Calculated properties

Q: What does PET-OMat-S (machine-learned potential) give for GaNiPtSc in P-6m2?
A: The bulk modulus is 127 GPa.

Q: What does DFT-PBEsol give for AuBr3ClKRb in Pm?
A: The bulk modulus is 12 GPa.

Q: What does DFT (r2SCAN) give for C6CoK2N6Na in P21/c?
A: The bulk modulus is 21 GPa.

Q: What does DFT (r2SCAN) give for Hf2MnPd in P4/mmm?
A: The bulk modulus is 170 GPa.

Task: estimate the r²SCAN+U+rVV10 result for orthorhombic CrErO3.
Answer: bulk modulus 220 GPa

Task: estimate the DFT-PBEsol result for Cu4LaPt in F-43m.
Answer: bulk modulus 135 GPa

Task: estimate the DFT-PBEsol result for CGeTa3 in Cmcm.
Answer: bulk modulus 244 GPa

Q: What does SevenNet-0 (machine-learned potential) give for Al3Co2Ni in P3m1?
A: The bulk modulus is 134 GPa.

Q: What does DFT (r2SCAN) give for HNi3Si in Pm-3m?
A: The bulk modulus is 229 GPa.

Q: What does PET-OMat, Reuss's bound at 300 K, on a structure that the potential relaxed and DFT didn't give for ZrSiS in P4/nmm?
A: The bulk modulus is 121 GPa.
In experiments on ZrSiS (P4/nmm), the bulk modulus is 141 GPa (tetragonal PbFCl-type, high-pressure synchrotron XRD).

Task: estimate the DFT (r2SCAN) result for Al2Au2In in P63/mmc.
Answer: bulk modulus 102 GPa

Task: estimate the r²SCAN+D3(BJ) result for BrCa2CrO3 in P4/nmm (remark: not the ground state).
Answer: bulk modulus 59 GPa

Task: estimate the DFT (r2SCAN) result for ErFe4Ge2 in Pnnm.
Answer: bulk modulus 124 GPa

Q: What does DFT-PBEsol give for La4O in Pm-3m?
A: The bulk modulus is 53 GPa.

Task: estimate the PET-OMat-S (machine-learned potential) result for As4BiLa5 in I4/mmm.
Answer: bulk modulus 60 GPa

Q: What does r²SCAN+rVV10 give for insizwaite (Bi2Pt)?
A: The bulk modulus is 98 GPa.

Task: estimate the r²SCAN+rVV10 result for C4H16B2N2 in P-1.
Answer: bulk modulus 10 GPa

Task: estimate the DFT (r2SCAN) result for Sc5CuIn4 in P4/mmm.
Answer: bulk modulus 76 GPa

Task: estimate the r²SCAN+rVV10 result for antifluorite Li2S.
Answer: bulk modulus 43 GPa
As measured, it has a bulk modulus of 41 GPa.

Task: estimate the DFT (r2SCAN) result for AgCu4O8Y in I-4.
Answer: bulk modulus 147 GPa

Task: estimate the r²SCAN+rVV10 result for BaLa5Se8 in I-4.
Answer: bulk modulus 65 GPa

Task: estimate the MACE-MPA-0 (machine-learned potential) result for Cu6PdPt in P4/mmm.
Answer: bulk modulus 147 GPa

Task: estimate the DFT (r2SCAN) result for Ge6Ru7Zr4 in Im-3m.
Answer: bulk modulus 202 GPa

Q: What does DFT (r2SCAN) give for GeLa2Pt3 in Pmm2?
A: The bulk modulus is 108 GPa.

Task: estimate the r²SCAN+rVV10 result for TiTaMo in C2/m.
Answer: bulk modulus 193 GPa

Task: estimate the DFT (r2SCAN) result for La2Al2GeS8 in Cmc21.
Answer: bulk modulus 53 GPa

Q: What does r²SCAN+rVV10 give for Ag2BaSe4Si in I222?
A: The bulk modulus is 43 GPa.

Task: estimate the MACE-MPA-0 (machine-learned potential) result for FeNbZr in Pmmn (2/2 superlattice).
Answer: bulk modulus 159 GPa

Task: estimate the hybrid DFT (HSE06) result for YTiInAl in P4mm (remark: not the ground state).
Answer: bulk modulus 75 GPa

Q: What does hybrid DFT (HSE06) give for ordered LiMg0.5Zn0.5As in P-4m2?
A: The bulk modulus is 54 GPa.

Q: What does DFT (r2SCAN) give for B4Be2FeMn3 in Amm2?
A: The bulk modulus is 285 GPa.

Task: estimate the r²SCAN+rVV10 result for SbSn3Te4 in I4/mmm.
Answer: bulk modulus 48 GPa